Computed values

## CuGe2As3 [Imm2]
DFT (PBEsol) results
calculated band gap: 0.00 eV

## tetragonal LaMg₂Zn₂ [No. 139], fixed SrMg₂Zn₂ cell
r2SCAN meta-GGA results
calculated band gap: 0.00 eV

## orthorhombic Na₂AgCl₃ [No. 71]
PBE0 results
calculated band gap: 4.69 eV

## PdPb₂, (100)-oriented slab, thickness of about 14 Å, with substitution of the outermost Pb by Ge
DFT (PBEsol) results
calculated band gap: 0.00 eV

## MnRhPtGa [F-43m]
HSE06 hybrid DFT results
calculated band gap: 0.00 eV

## triclinic Zn₃Ga₃Al₂ [No. 2]
r2SCAN meta-GGA results
calculated band gap: 0.00 eV

## monoclinic Ni₃Ge₄ [No. 12]
r2SCAN meta-GGA results
calculated band gap: 0.00 eV

## AgAlSe2 [P3m1], +0.5% uniaxial strain along [1-100]
HSE06 hybrid DFT results
calculated band gap: 1.87 eV
observed: unstrained AgAlSe2 (I-42d): band gap = 2.55 eV

## orthorhombic AuO₂F [No. 20]
PBEsol+D3 results
calculated band gap: 0.76 eV

## triclinic C₂₀H₁₇N₃O₃ [No. 1]
DFT-LDA results
calculated band gap: 2.75 eV

## monoclinic InB₃P₃As [No. 8], P = 6 GPa
DFT-LDA results
calculated band gap: 0.00 eV

## orthorhombic RbPd₂F₅ [No. 74]
HSE06 hybrid DFT results
calculated band gap: 2.57 eV

## Al2ZrO5 [Cmcm], +1% biaxial strain in the (001) plane
GW (G0W0 from r²SCAN) results
calculated band gap: 7.12 eV

## orthorhombic BeZn₃Se₂Te₂ [No. 25]
r2SCAN meta-GGA results
calculated band gap: 1.89 eV

## trigonal Ba₃GaSn₂O₉ [No. 164]
HSE06 hybrid DFT results
calculated band gap: 0.00 eV

## NiN2S2 [C2/m]
HSE06 hybrid DFT results
calculated band gap: 1.10 eV